DFT results

Fe<sub>2</sub>MnSb [Fm-3m, no. 225] was studied in DFT-r2SCAN, where its ε<sub>2</sub> at 0.5 eV excluding the intraband (Drude) term equals 48, its ε<sub>2</sub> at 0.75 eV excluding the intraband (Drude) term equals 28, its ε<sub>2</sub> at 1 eV excluding the intraband (Drude) term equals 25, its ε<sub>2</sub> at 1.25 eV excluding the intraband (Drude) term equals 25, its ε<sub>2</sub> at 1.5 eV excluding the intraband (Drude) term equals 26 and its ε<sub>2</sub> at 2 eV excluding the intraband (Drude) term equals 20. LaCeH<sub>2</sub>Cl<sub>4</sub> [P-6m2, no. 187] was studied in DFT-HSE06, where its calculated E<sub>g</sub>^dir equals 4.34 eV. Within r2SCAN+rVV10, Cs<sub>2</sub>AgPuI<sub>6</sub> [C2/m, no. 12] is found to have an energy above hull (E<sub>hull</sub>) of 0.0 meV/atom, a cohesive energy per atom of 3.09 eV per atom, a density of 5.37 g/cm3 and a formation energy E<sub>f</sub> calculated with spin–orbit coupling (SOC) of -1.355 eV per atom. CuPtSe<sub>4</sub> [C2/m, no. 12] was studied in r2SCAN+rVV10, where its E<sub>form</sub> equals -0.23 eV per atom. Within r2SCAN with spin–orbit coupling, Fr<sub>3</sub>KTe<sub>2</sub> [P-4m2, no. 115] is found to have a spin splitting of the valence band of 6 meV, a valence-band spin-splitting constant of 0.09 eV Å and a CB spin splitting of 0.00 meV. The 99Ru Mössbauer spectrum of ScV<sub>4</sub>Ru<sub>5</sub> [P4/mmm, no. 123] was studied in DFT-r2SCAN, where its mean IS (vs. metallic Ru) equals 0.05 mm/s. Within PET-OMat-S (machine-learned potential), LaCo<sub>4</sub>Al<sub>3</sub> [R-3m, no. 166] is found to have a lowest Γ-point phonon frequency excluding acoustic modes (imaginary reported as negative) of 85.17 cm^-1. chalcopyrite MgSiN<sub>2</sub> [I-42d, no. 122] was studied in DFT-r2SCAN, where its modulus of elasticity in shear equals 107 GPa, its Young's modulus equals 269 GPa, its Poisson's ratio ν equals 0.26, its density equals 3.16 g/cm3, its hydrostatic bulk modulus equals 187 GPa and its A^U equals 2.3. In the lab, MgSiN2 (Pna21) shows a shear modulus of 113 GPa (powder), a Young's modulus of 281 GPa (powder), a Poisson's ratio of 0.237 (ceramic), a density of 3140 kg/m³ (ceramic, 300 K) and a bulk modulus of 184 GPa (powder). tetragonal ZrTi2AgN [P4/mmm] (under uniaxial strain of +1% in the [110] direction) was studied in DFT-PBEsol, where its calculated electronic band gap equals 0.00 eV. Ge<sub>3</sub>Si<sub>6</sub>C [Cm, no. 8] (+3% [001] uniaxial strain, lateral dimensions fixed) was studied in DFT-PBEsol, where its ΔE vs. the undeformed cell equals 10.50 meV/atom and its uniaxial normal stress (compression negative) equals 5.875 GPa. Within DFT-r2SCAN, ScRhSb [F-43m] is found to have a d<sub>NN</sub>(Rh–Sb) of 2.72 Å and a d<sub>NN</sub>(Sc–Rh) of 2.72 Å. ScSH [P-6m2, no. 187] was studied in PBEsol on HSE06 bands with spin–orbit coupling, where its one-third of the trace of the electron mobility tensor at 300 K equals 104.2 cm2/V·s, its μ<sub>n</sub> (⊥ c, T = 300 K) equals 131.2 cm2/V·s, its electron mobility (∥ c, 300 K) equals 50.34 cm2/V·s, its 300 K hole mobility μ<sub>p</sub>, avg. over crystal directions equals 1110 cm2/V·s, its hole mobility in the ab plane at 300 K equals 1495 cm2/V·s and its out-of-plane (c-axis) hole mobility at 300 K equals 339.7 cm2/V·s. ordered K<sub>0.75</sub>Li<sub>0.25</sub>Si [Pnma, no. 62] (evaluated at temperature T = 300 K) was studied in DFT-r2SCAN, where its phonon frequency at which cumulative κ<sub>lat</sub> reaches 50% of the total equals 35 cm^-1 and its phonon frequency at which cumulative κ<sub>lat</sub> reaches 90% of the total equals 96 cm^-1. Within DFT-r2SCAN, Zr<sub>7</sub>Ir<sub>3</sub> [P6<sub>3</sub>mc, no. 186] is found to have a worst-axis ρ<sub>0λ</sub> of 29.5 ×10⁻¹⁶ Ω m². Within vdW-DF-cx, CrAs [Pnma] is found to have an elastic stiffness coefficient c<sub>33</sub> of 172 GPa, an elastic stiffness coefficient c<sub>44</sub> of 56.0 GPa and an elastic stiffness coefficient c<sub>66</sub> of 128 GPa. Within DFT-r2SCAN, a Sr<sub>4</sub>Ca<sub>4</sub>Ti<sub>3</sub>Ge<sub>5</sub>O<sub>24</sub>(100) slab [I4<sub>1</sub>/a, no. 88] is found to have a surface formation energy of 1.86 J/m2. Within DFT-PBEsol, Co<sub>2</sub>Rh<sub>3</sub>Pt<sub>2</sub> [C2/m, no. 12] is found to have a DOS near E<sub>F</sub> (about ±0.2 eV) of 1.304 states/eV per atom, a degree of spin polarisation around E<sub>F</sub> of -8.80 % and a highest spin moment of any atom of 1.857 Bohr magnetons. Within DFT (LDA), Ba<sub>2</sub>SrSO<sub>6</sub> [Fm-3m, no. 225] is found to have a hole effective mass (harmonic mean over directions) of 1.930 m_e, a Hill-averaged shear modulus G<sub>H</sub> of 72.36 GPa, an E<sub>VRH</sub> of 184.8 GPa, a Poisson's ratio ν<sub>H</sub> in the Hill approximation of 0.277 and an aggregate compressional wave velocity V<sub>P</sub> of 6.154 km s⁻¹. Within r2SCAN with HSE06 band edges, a V<sub>S</sub> center in B3 BeS is found to have a zero-phonon energy for hole capture at a centre of charge +1 of 2.11 eV and an average vibrational quantum for hole capture by a center of charge +1 of 53 meV. Within r2SCAN+U, Ce<sub>3</sub>CI<sub>5</sub> [P-1, no. 2] is found to have a CB effective mass m<sub>e</sub>* at 19° from the a* direction of 3.1 m_e, a m<sub>e</sub>* at 14° from b of 4.5 m_e and an effective mass of electrons along the ab-plane normal of 45 m_e. Within DFT-r2SCAN, HfAg<sub>4</sub>Zn<sub>5</sub> [P4/mmm, no. 123] is found to have a wavelength of the reflectance dip of 450 nm and a R at the reflectance dip of 48 %. AsSe [I4/mmm, no. 139] was studied in DFT-r2SCAN, where its photon-energy span of the hyperbolic band equals 0.47 eV, its chroma C* equals 2, its lightness index L* equals 83, its CIELAB a* equals 0.00, its b* value equals 2 and its ratio of the second-largest to the largest principal plasma energy equals 1. Cr3(PO4)2 [P-1] was studied in r2SCAN+U, where its single-crystal elastic constant C11 equals 137 GPa, its single-crystal elastic constant C12 equals 55.4 GPa, its single-crystal elastic constant C13 equals 60.4 GPa, its single-crystal elastic constant C22 equals 111 GPa, its single-crystal elastic constant C23 equals 52.4 GPa and its single-crystal elastic constant C33 equals 218 GPa. Ca<sub>3</sub>Pd<sub>7</sub>Al<sub>2</sub> [R-3m, no. 166] was studied in DFT-r2SCAN, where its Fermi-level density of states equals 0.35 per eV per atom. Within DFT (LDA), a Ti<sub>5</sub>GeSb<sub>2</sub>(101) slab [I4/mcm, no. 140] (t<sub>film</sub> = 6.9 Å) (remark: doubtful: it includes the strain energy of another functional's geometry) is found to have a surface formation energy of 1.83 J/m2. Within DFT-HSE06, Ni substituting for Rh in Mg6Rh2Pt [P-3m1] (1 in 8) is found to have a DOS near E<sub>F</sub> (about ±0.4 eV) of 0.264 states/eV per atom. CaF<sub>2</sub>(111) on BiPO<sub>4</sub>(0001) was studied in r2SCAN+rVV10, where its ideal work of separation equals 0.93 J/m2, its shortest interatomic distance across the interface equals 2.25 Å and its potential step due to the interface dipole equals -1.04 eV. PdGe<sub>2</sub>Te<sub>4</sub> [R-3m, no. 166] was studied in r2SCAN+rVV10, where its bandwidth of hyperbolic dispersion equals 0.00 eV and its average imaginary part of the interband relative permittivity (800–2500 nm) equals 42. Within r2SCAN+rVV10 with HSE06 band edges, the CaPdF<sub>6</sub>(01-12)/BaAl<sub>2</sub>O<sub>4</sub>(0001) heterointerface, lattice match 2 is found to have a barrier height for holes going from CaPdF<sub>6</sub> to BaAl<sub>2</sub>O<sub>4</sub> of -2.44 eV and a barrier height for electrons going from BaAl<sub>2</sub>O<sub>4</sub> to CaPdF<sub>6</sub> of -3.63 eV. Within DFT-r2SCAN, PaTaMn<sub>2</sub>H<sub>6</sub> [R-3m, no. 166] is found to have a P(E<sub>F</sub>) of 100 %. NaLiSbCl<sub>6</sub> [P-31c, no. 163] was studied in r2SCAN+rVV10, where its magnetic polarization J equals 0.053 T. Within DFT-r2SCAN, HfPt<sub>2</sub> [I4/mmm, no. 139] is found to have a density of 18.34 g/cm3, a mean nearest-neighbour distance of 2.788 Å, an a-axis length of 3.439 Å, a unit-cell parameter c of 8.710 Å and a ⟨d⟩ from the Hf site to its 12 NNs of 2.935 Å.